trilayer nickelate La438, at 4 GPa by DFT (r2SCAN) -> unit cell dimension a 3.906 Å, unit cell dimension c 25.94 Å, density 7.211 g cm⁻³, mean nearest-neighbor separation 2.129 Å, distance from nickel to the closest atom in its first coordination shell 1.953 Å, maximum distance from Ni to its first-shell neighbors 1.954 Å; vs experiment: La4Ni3O8 (I4/mmm) at ambient pressure: a = 3.971, c = 26.106 Å (diffraction)
monoclinic tungsten dioxide by optB86b-vdW -> unit cell dimension a 5.582 Å, b lattice parameter 4.925 Å, unit cell dimension c 5.679 Å, β angle 120.65 °; vs experiment: a = 4.86, c = 2.77 Å (distorted rutile, rutile-type subcell of distorted structure, on the paper's own axes)
TaPt3 (P21/m, #11) by optB86b-vdW -> unit cell dimension a 4.900 Å, b lattice parameter 5.570 Å, unit cell dimension c 9.336 Å, β angle 100.62 °
Ti2RhNiSb2 (R3m, #160) by DFT-PBEsol -> unit cell dimension a 4.211 Å, unit cell dimension c 20.85 Å, density 7.792 g cm⁻³, mean nearest-neighbor separation 2.554 Å, minimum nearest-neighbour distance 2.523 Å
WMoSSe3 (Pmn21) by r²SCAN+rVV10 -> unit cell dimension a 3.268 Å, b lattice parameter 5.660 Å, unit cell dimension c 12.99 Å, density 7.582 g cm⁻³, mean nearest-neighbor separation 2.469 Å
zinc-blende ZnS (F-43m, #216) by rVV10 -> unit cell dimension a 5.458 Å; vs experiment: a = 5.43 Å (zinc blende)
La10OSe14 (I41/acd, #142) by r²SCANh -> unit cell dimension a 15.992 Å, unit cell dimension c 21.138 Å; vs experiment: a = 15.92, c = 21.065 Å (293 K, diffraction)
YFe3 (R-3m, #166) by revPBE -> unit cell dimension a 5.163 Å, unit cell dimension c 24.510 Å; vs experiment: a = 5.133, c = 24.6 Å (PuNi3 type)